Simulation summary

a hybrid's calculation of manganese's light (HSE06 ΔSCF on r2SCAN+U's structure, scaled to measurement) predicts that MgZnS2 (P-4m2) has an emission energy E_em of Mn²⁺ of 2.16 eV.

r2SCAN meta-GGA predicts that Ga3Zr deposited on a-HfO2 (remark: a learned potential made the glass; this method failed a lab check: effective work function on HfO₂) has an effective work function of 3.78 eV.